According to PBEsol, B1 SrTe has a shear modulus (VRH average) of 21.76 GPa, an E_Hill of 54.25 GPa, an elastic modulus C11 of 86.22 GPa, an elastic modulus C12 of 10.36 GPa, an elastic modulus C44 of 14.74 GPa and a maximum phonon frequency at Γ (simulation cell) of 128.0 cm^-1.
According to PET-MAD-S 1.6 (machine-learned potential), rocksalt InP has a shear modulus (VRH average) of 49.52 GPa, an E_Hill of 122.7 GPa, an elastic modulus C11 of 158.2 GPa, an elastic modulus C12 of 38.41 GPa and an elastic modulus C44 of 43.60 GPa. Experiment gives InP (F-43m) a shear modulus of 34.3 GPa (isotropic average of measured elastic constants). Experiment gives InP (zincblende, F-43m) a Young's modulus of 93.8 GPa (isotropic polycrystal average).
According to PET-OMAD-S (machine-learned potential), Mg3ZnO4 (Pm-3m) has a shear modulus (VRH average) of 113.5 GPa, an E_Hill of 279.3 GPa, a maximum phonon frequency at Γ (simulation cell) of 520.3 cm^-1, a mixing energy relative to MgO and ZnO in the Fm-3m structure of -8.013 meV atom⁻¹, a Poisson's ratio (Voigt–Reuss–Hill average) of 0.231 and a longitudinal wave speed cL in a polycrystal of 8.548 km s⁻¹.
According to PBEsol, tetragonal NaLiH2 (sodium lithium hydride) (#123) has a shear modulus (VRH average) of 27.71 GPa, an E_Hill of 63.53 GPa and a mixing energy relative to LiH and NaH in the Fm-3m structure of 60.97 meV atom⁻¹.
According to PBEsol, orthorhombic CoB (cobalt boride) (#62) has a shear modulus (VRH average) of 163.7 GPa, an E_Hill of 421.8 GPa, a Poisson's ratio (Voigt–Reuss–Hill average) of 0.288, a longitudinal wave speed cL in a polycrystal of 8.451 km s⁻¹, an aggregate shear-wave velocity VS of 4.610 km s⁻¹ and a ΘD (elastic) of 781.5 K. In experiments on it, the Debye temperature is 696 K (calorimetric, low-temperature specific heat).
According to PET-OMAD-S (machine-learned potential), trigonal CdHgZnTe3 (cadmium mercury zinc telluride) (#156) has a shear modulus (VRH average) of 15.18 GPa, an E_Hill of 40.72 GPa, an elastic modulus C11 of 65.72 GPa, an elastic modulus C12 of 32.41 GPa, an elastic modulus C13 of 28.17 GPa and an elastic modulus C33 of 76.81 GPa.
According to PET-MAD-S 1.6 (machine-learned potential), monoclinic PdCdP4 (palladium cadmium phosphide) (#7) has a shear modulus (VRH average) of 31.44 GPa, an E_Hill of 82.91 GPa, a Poisson's ratio (Voigt–Reuss–Hill average) of 0.318, a longitudinal wave speed cL in a polycrystal of 4.771 km s⁻¹, an aggregate shear-wave velocity VS of 2.463 km s⁻¹ and a ΘD (elastic) of 311.5 K.